L12 CuAu3 by PET-OMAD-S (machine-learned potential) => cell volume per atom 15.6 Å³ per atom; vs experiment: volume 15.58 Å³/atom (diffraction)
Ba2Fe5O8(BO3) (P3) by DFT (r2SCAN) => calculated direct band gap 1.70 eV
CaMg2Sb2 (P-3m1, #164) by rev-vdW-DF2 => electron effective mass 0.27 mₑ
CsPt2P2 (I4/mmm, #139) by DFT (r2SCAN) => spectral width of the transparent region above the lowest plasmon frequency 0.00 eV, hyperbolic window width ΔE 1.33 eV, C*ab 18, CIELAB lightness 54, redness (a*) 3, CIE b* -17
ZrCu2P2 (P-3m1) by HSEsol => cell volume per atom 15.1 Å³ per atom
cubic antiperovskite MgCNi3, under biaxial strain of +2% in the (001) plane by DFT-PBEsol => mass per unit volume 6.394 g cm⁻³, mean nearest-neighbour (NN) spacing 2.050 angstrom, minimum first-shell distance around C 1.863 angstrom, longest C bond length in the first coordination shell 1.924 angstrom, out-of-plane strain normal to (001) -1.211 %
rutile tin dioxide (P4_2/mnm, #136) by vdW-DF-cx => cell volume per atom 12.7 Å³ per atom; vs experiment: volume 11.92 Å³/atom (diffraction)
LaAgO2 (P21/c) by DFT (r2SCAN) => formation energy per atom -2.35 eV per atom
T2-MgAl2C2 by DFT-PBEsol => electron effective mass 0.35 mₑ
SnO (Pmn21), sheet, 4 layers by rVV10 => cleavage energy Ecl 0.42 J/m^2
ThFeNi2Pt2 (Cmmm, #65) by DFT (r2SCAN) => maximum magnetic moment on an individual atom 3.02 Bohr magnetons, net magnetization 0.45 T, absolute spin polarisation at the Fermi level 37 %, ferromagnetic stabilization energy relative to the lowest competing magnetic order 96 meV per magnetic atom
RbNa2CrO4 (I-42m, #121) by r2SCAN+U => mass per unit volume 3.31 g cm⁻³, decomposition energy (negative if stable) 6 meV/atom
Al in a dilute Cu–Al alloy at 600 °C by PBEsol energies in the five-frequency model => solute diffusion activation energy 2.07 eV
defect chalcopyrite cadmium gallium telluride by PET-OMAD-S (machine-learned potential) (remark: without LO-TO splitting) => top zone-centre optical mode 216 cm^-1; vs experiment: highest zone-centre phonon 234 cm⁻¹ (Raman scattering)
Lu2ZrSb2 (P4/nmm) by r2SCAN+rVV10 => cell volume per atom 25.6 Å³ per atom
MnSnO3 (R3c) by DFT (r2SCAN) => formation energy per atom -1.86 eV per atom